CaZnSbF [P4/nmm] | GGA-PBEsol | wavenumber of the lowest-lying optical phonon at the Brillouin zone centre (negative if imaginary) 47.96 1/cm | average linear CTE at 300 K 19.00 ×10⁻⁶ K⁻¹ | thermodynamic Grüneisen parameter γ_th at 300 K 1.562 | heat capacity C_p at 300 K 97.04 J/(mol K) | entropy (298.15 K) 143.92 J/(mol K)
ε-FeSi [P213] | GGA-PBEsol | wavenumber of the lowest-lying optical phonon at the Brillouin zone centre (negative if imaginary) 212.6 1/cm | average linear CTE at 300 K 6.907 ×10⁻⁶ K⁻¹ | thermodynamic Grüneisen parameter γ_th at 300 K 1.564 | heat capacity C_p at 300 K 41.48 J/(mol K) | entropy (298.15 K) 36.76 J/(mol K) [observed: linear thermal expansion coefficient 12.7 10⁻⁶/K (293 to 1343 K), heat capacity 49.2 J/(mol K) (298 K), standard entropy 11 cal/(mol K) (298 K)]
AlB2-type TaB2 [P6/mmm], 9 GPa | GGA-PBEsol | wavenumber of the lowest-lying optical phonon at the Brillouin zone centre (negative if imaginary) 434.6 1/cm | average linear CTE at 300 K 5.234 ×10⁻⁶ K⁻¹ | in-plane (⊥ c) coefficient of linear thermal expansion at 300 K 2.860 ×10⁻⁶ K⁻¹ | linear thermal expansion coefficient parallel to the c axis at 300 K 9.984 ×10⁻⁶ K⁻¹ | thermodynamic Grüneisen parameter γ_th at 300 K 1.825 | heat capacity C_p at 300 K 49.02 J/(mol K) [observed: TaB2 (P6/mmm) at ambient pressure: linear thermal expansion coefficient 5.85 10⁻⁶/K (polycrystal, in the basal plane, 298 to 1023 K, high-temperature X-ray diffraction), linear thermal expansion coefficient 7.14 10⁻⁶/K (along c, 300 to 1000 K, X-ray diffraction), heat capacity 48.12 J/(mol K) (298.15 K); TaB2 (hexagonal, P6/mmm) at ambient pressure: linear thermal expansion coefficient 8.46 10⁻⁶/K]
pyrite-type OsS2 | GGA-PBEsol | wavenumber of the lowest-lying optical phonon at the Brillouin zone centre (negative if imaginary) 142.2 1/cm | average linear CTE at 300 K 5.384 ×10⁻⁶ K⁻¹ | thermodynamic Grüneisen parameter γ_th at 300 K 1.531 | heat capacity C_p at 300 K 62.52 J/(mol K) | entropy (298.15 K) 60.30 J/(mol K) [observed: heat capacity 62.18 J/(mol K) (cubic, 298 K), standard entropy 13 cal/(mol K) (298 K)]
HfTi2N3 [I4/mmm] | GGA-PBEsol | wavenumber of the lowest-lying optical phonon at the Brillouin zone centre (negative if imaginary) 162.6 1/cm | average linear CTE at 300 K 6.308 ×10⁻⁶ K⁻¹ | thermodynamic Grüneisen parameter γ_th at 300 K 1.726 | heat capacity C_p at 300 K 115.56 J/(mol K) | entropy (298.15 K) 107.88 J/(mol K)
α-Ti [P63/mmc] | PET-OMAD-S (machine-learned potential) | wavenumber of the lowest-lying optical phonon at the Brillouin zone centre (negative if imaginary) 135.9 1/cm | average linear CTE at 300 K 3.929 ×10⁻⁶ K⁻¹ | thermodynamic Grüneisen parameter γ_th at 300 K 0.554 | heat capacity C_p at 300 K 23.33 J/(mol K) | entropy (298.15 K) 30.18 J/(mol K) [observed: linear thermal expansion coefficient 8.2 10⁻⁶/K (α, hcp, polycrystal, 293 to 573 K), Grüneisen parameter 1.18, heat capacity 24.9 J/(mol K) (α, 298 K), standard entropy 30.65 J/(mol K) (α, 298 K)]
tetragonal HfH2 | GGA-PBE | wavenumber of the lowest-lying optical phonon at the Brillouin zone centre (negative if imaginary) 1033 1/cm | average linear CTE at 300 K 5.999 ×10⁻⁶ K⁻¹ | thermodynamic Grüneisen parameter γ_th at 300 K 1.378 | heat capacity C_p at 300 K 30.27 J/(mol K) | entropy (298.15 K) 41.73 J/(mol K)
In2GaAlN4 [P-42m] | PET-OMAD-S (machine-learned potential) | wavenumber of the lowest-lying optical phonon at the Brillouin zone centre (negative if imaginary) 129.3 1/cm | average linear CTE at 300 K 3.334 ×10⁻⁶ K⁻¹ | thermodynamic Grüneisen parameter γ_th at 300 K 0.681 | heat capacity C_p at 300 K 146.56 J/(mol K) | entropy (298.15 K) 148.00 J/(mol K)
BeO [P42/mnm] | PET-OMAD-S (machine-learned potential) | wavenumber of the lowest-lying optical phonon at the Brillouin zone centre (negative if imaginary) 163.2 1/cm | average linear CTE at 300 K 4.477 ×10⁻⁶ K⁻¹ | thermodynamic Grüneisen parameter γ_th at 300 K 0.862 | heat capacity C_p at 300 K 26.62 J/(mol K) | entropy (298.15 K) 15.176 J/(mol K) [observed: BeO (P63mc): standard entropy 14 J/(mol K) (298.15 K, evaluated compilation); BeO (alpha, P63mc): heat capacity 25.8 J/(mol K) (300 K); BeO (bromellite, P63mc): Grüneisen parameter 1.27 (298 K); BeO (wurtzite, P63mc): linear thermal expansion coefficient 9 10⁻⁶/K (ceramic)]
InAl2NAs2 [I-4m2] | PET-OMAD-S (machine-learned potential) | wavenumber of the lowest-lying optical phonon at the Brillouin zone centre (negative if imaginary) 56.74 1/cm | average linear CTE at 300 K 5.401 ×10⁻⁶ K⁻¹ | thermodynamic Grüneisen parameter γ_th at 300 K 0.728 | heat capacity C_p at 300 K 131.16 J/(mol K) | entropy (298.15 K) 165.36 J/(mol K)
KBiS2 [R-3m] | GGA-PBEsol | wavenumber of the lowest-lying optical phonon at the Brillouin zone centre (negative if imaginary) 72.39 1/cm | average linear CTE at 300 K 18.76 ×10⁻⁶ K⁻¹ | in-plane (⊥ c) coefficient of linear thermal expansion at 300 K 17.91 ×10⁻⁶ K⁻¹ | linear thermal expansion coefficient parallel to the c axis at 300 K 20.46 ×10⁻⁶ K⁻¹ | thermodynamic Grüneisen parameter γ_th at 300 K 1.587 | heat capacity C_p at 300 K 97.92 J/(mol K)
AgAl [P63/mmc] | GGA-PBEsol | wavenumber of the lowest-lying optical phonon at the Brillouin zone centre (negative if imaginary) 53.84 1/cm | average linear CTE at 300 K 18.01 ×10⁻⁶ K⁻¹ | in-plane (⊥ c) coefficient of linear thermal expansion at 300 K 20.03 ×10⁻⁶ K⁻¹ | linear thermal expansion coefficient parallel to the c axis at 300 K 13.97 ×10⁻⁶ K⁻¹ | thermodynamic Grüneisen parameter γ_th at 300 K 2.317 | heat capacity C_p at 300 K 49.46 J/(mol K)
ilmenite-type ZnTiO3 [R-3] | GGA-PBEsol | wavenumber of the lowest-lying optical phonon at the Brillouin zone centre (negative if imaginary) 138.4 1/cm | average linear CTE at 300 K 9.144 ×10⁻⁶ K⁻¹ | thermodynamic Grüneisen parameter γ_th at 300 K 1.632 | heat capacity C_p at 300 K 97.70 J/(mol K) | entropy (298.15 K) 93.05 J/(mol K) [observed: standard entropy 95 J/(mol K) (298 K)]
NbW2 [I4/mmm] | PET-OMAD-S (machine-learned potential) | wavenumber of the lowest-lying optical phonon at the Brillouin zone centre (negative if imaginary) 148.4 1/cm | average linear CTE at 300 K 5.150 ×10⁻⁶ K⁻¹ | in-plane (⊥ c) coefficient of linear thermal expansion at 300 K 5.463 ×10⁻⁶ K⁻¹ | linear thermal expansion coefficient parallel to the c axis at 300 K 4.523 ×10⁻⁶ K⁻¹ | thermodynamic Grüneisen parameter γ_th at 300 K 1.551 | heat capacity C_p at 300 K 71.31 J/(mol K)
defect chalcopyrite CdGa2S4 [I-4], 3 GPa | PET-OMAD-S (machine-learned potential) | wavenumber of the lowest-lying optical phonon at the Brillouin zone centre (negative if imaginary) 81.29 1/cm | average linear CTE at 300 K 6.501 ×10⁻⁶ K⁻¹ | thermodynamic Grüneisen parameter γ_th at 300 K 0.568 | heat capacity C_p at 300 K 156.52 J/(mol K) | entropy (298.15 K) 209.51 J/(mol K) [observed: CdGa2S4 (I-4) at ambient pressure: heat capacity 162 J/(mol K) (300 K), standard entropy 226.1 J/(mol K) (298 K, heat capacity integration)]
Al4P3As [P-4m2] | PET-OMAD-S (machine-learned potential) | wavenumber of the lowest-lying optical phonon at the Brillouin zone centre (negative if imaginary) 89.28 1/cm | average linear CTE at 300 K 3.180 ×10⁻⁶ K⁻¹ | thermodynamic Grüneisen parameter γ_th at 300 K 0.452 | heat capacity C_p at 300 K 169.04 J/(mol K) | entropy (298.15 K) 185.52 J/(mol K)
YVO4 [I41/amd] | GGA-PBEsol | wavenumber of the lowest-lying optical phonon at the Brillouin zone centre (negative if imaginary) 87.89 1/cm | average linear CTE at 300 K 3.831 ×10⁻⁶ K⁻¹ | thermodynamic Grüneisen parameter γ_th at 300 K 0.667 | heat capacity C_p at 300 K 111.78 J/(mol K) | entropy (298.15 K) 115.56 J/(mol K) [observed: linear thermal expansion coefficient 7.3 10⁻⁶/K, heat capacity 115 J/(mol K) (zircon, 298 K)]
chalcopyrite ZnSnP2 | PET-OMAD-S (machine-learned potential) | wavenumber of the lowest-lying optical phonon at the Brillouin zone centre (negative if imaginary) 78.77 1/cm | average linear CTE at 300 K 4.875 ×10⁻⁶ K⁻¹ | thermodynamic Grüneisen parameter γ_th at 300 K 0.613 | heat capacity C_p at 300 K 89.92 J/(mol K) | entropy (298.15 K) 120.96 J/(mol K) [observed: standard entropy 138.6 J/(mol K)]
α-Zr | GGA-PBE | wavenumber of the lowest-lying optical phonon at the Brillouin zone centre (negative if imaginary) 74.85 1/cm | average linear CTE at 300 K 6.504 ×10⁻⁶ K⁻¹ | thermodynamic Grüneisen parameter γ_th at 300 K 1.031 | heat capacity C_p at 300 K 25.09 J/(mol K) | entropy (298.15 K) 41.05 J/(mol K) [observed: linear thermal expansion coefficient 5.7 10⁻⁶/K (polycrystal, 298 K, CRC Handbook value), Grüneisen parameter 1.09, heat capacity 26 J/(mol K) (293 K), standard entropy 39 J/(mol K) (hexagonal)]
hcp Y [P63/mmc] | PET-OMAD-S (machine-learned potential) | wavenumber of the lowest-lying optical phonon at the Brillouin zone centre (negative if imaginary) 94.01 1/cm | average linear CTE at 300 K 6.593 ×10⁻⁶ K⁻¹ | thermodynamic Grüneisen parameter γ_th at 300 K 0.551 | heat capacity C_p at 300 K 24.54 J/(mol K) | entropy (298.15 K) 44.93 J/(mol K) [observed: linear thermal expansion coefficient 10.6 10⁻⁶/K (polycrystal, 295 K, CRC Handbook value), Grüneisen parameter 1 (295 K, from tabulated expansion), heat capacity 26.53 J/(mol K) (hexagonal), standard entropy 44.4 J/(mol K) (298.15 K, evaluated compilation)]
ScAu2Al [Fm-3m] | GGA-PBEsol | wavenumber of the lowest-lying optical phonon at the Brillouin zone centre (negative if imaginary) 68.81 1/cm | average linear CTE at 300 K 15.05 ×10⁻⁶ K⁻¹ | thermodynamic Grüneisen parameter γ_th at 300 K 2.564 | heat capacity C_p at 300 K 99.64 J/(mol K) | entropy (298.15 K) 173.92 J/(mol K)
half-Heusler NbRuSb [F-43m] | GGA-PBEsol | wavenumber of the lowest-lying optical phonon at the Brillouin zone centre (negative if imaginary) 189.0 1/cm | average linear CTE at 300 K 5.872 ×10⁻⁶ K⁻¹ | thermodynamic Grüneisen parameter γ_th at 300 K 1.625 | heat capacity C_p at 300 K 70.41 J/(mol K) | entropy (298.15 K) 91.23 J/(mol K)
Ti2HfCN2 [I4/mmm] | PET-OMAD-S (machine-learned potential) | wavenumber of the lowest-lying optical phonon at the Brillouin zone centre (negative if imaginary) 172.3 1/cm | average linear CTE at 300 K 6.930 ×10⁻⁶ K⁻¹ | thermodynamic Grüneisen parameter γ_th at 300 K 1.772 | heat capacity C_p at 300 K 113.64 J/(mol K) | entropy (298.15 K) 105.66 J/(mol K)
L12 YIn3 | GGA-PBEsol | wavenumber of the lowest-lying optical phonon at the Brillouin zone centre (negative if imaginary) 95.67 1/cm | average linear CTE at 300 K 17.44 ×10⁻⁶ K⁻¹ | thermodynamic Grüneisen parameter γ_th at 300 K 1.906 | heat capacity C_p at 300 K 101.68 J/(mol K) | entropy (298.15 K) 176.84 J/(mol K) [observed: linear thermal expansion coefficient 18.2 10⁻⁶/K (293 K, X-ray diffraction)]
Pd2ZrSi2 [I4/mmm] | GGA-PBEsol | wavenumber of the lowest-lying optical phonon at the Brillouin zone centre (negative if imaginary) 75.33 1/cm | average linear CTE at 300 K 9.320 ×10⁻⁶ K⁻¹ | thermodynamic Grüneisen parameter γ_th at 300 K 2.010 | heat capacity C_p at 300 K 115.80 J/(mol K) | entropy (298.15 K) 150.20 J/(mol K)
MgCdSe2 [P3m1] | PET-OMAD-S (machine-learned potential) | wavenumber of the lowest-lying optical phonon at the Brillouin zone centre (negative if imaginary) 36.06 1/cm | average linear CTE at 300 K 3.432 ×10⁻⁶ K⁻¹ | in-plane (⊥ c) coefficient of linear thermal expansion at 300 K 5.151 ×10⁻⁶ K⁻¹ | linear thermal expansion coefficient parallel to the c axis at 300 K -0.006 ×10⁻⁶ K⁻¹ | thermodynamic Grüneisen parameter γ_th at 300 K 0.340 | heat capacity C_p at 300 K 94.52 J/(mol K)
Ni4GeSi3 [R3] | PET-OMAD-S (machine-learned potential) | wavenumber of the lowest-lying optical phonon at the Brillouin zone centre (negative if imaginary) 108.6 1/cm | average linear CTE at 300 K 14.83 ×10⁻⁶ K⁻¹ | thermodynamic Grüneisen parameter γ_th at 300 K 2.289 | heat capacity C_p at 300 K 187.68 J/(mol K) | entropy (298.15 K) 231.52 J/(mol K)
HgMgS2 [R3m] | GGA-PBEsol | wavenumber of the lowest-lying optical phonon at the Brillouin zone centre (negative if imaginary) 43.35 1/cm | average linear CTE at 300 K 3.270 ×10⁻⁶ K⁻¹ | thermodynamic Grüneisen parameter γ_th at 300 K 0.364 | heat capacity C_p at 300 K 91.04 J/(mol K) | entropy (298.15 K) 137.96 J/(mol K)
Zr4CN3 [Pm-3m] | GGA-PBEsol | wavenumber of the lowest-lying optical phonon at the Brillouin zone centre (negative if imaginary) 209.7 1/cm | average linear CTE at 300 K 5.963 ×10⁻⁶ K⁻¹ | thermodynamic Grüneisen parameter γ_th at 300 K 1.738 | heat capacity C_p at 300 K 157.60 J/(mol K) | entropy (298.15 K) 142.88 J/(mol K)
Hf2TaC3 [P-3m1] | PET-OMAD-S (machine-learned potential) | wavenumber of the lowest-lying optical phonon at the Brillouin zone centre (negative if imaginary) 112.4 1/cm | average linear CTE at 300 K 5.843 ×10⁻⁶ K⁻¹ | in-plane (⊥ c) coefficient of linear thermal expansion at 300 K 6.005 ×10⁻⁶ K⁻¹ | linear thermal expansion coefficient parallel to the c axis at 300 K 5.520 ×10⁻⁶ K⁻¹ | thermodynamic Grüneisen parameter γ_th at 300 K 1.696 | heat capacity C_p at 300 K 112.86 J/(mol K)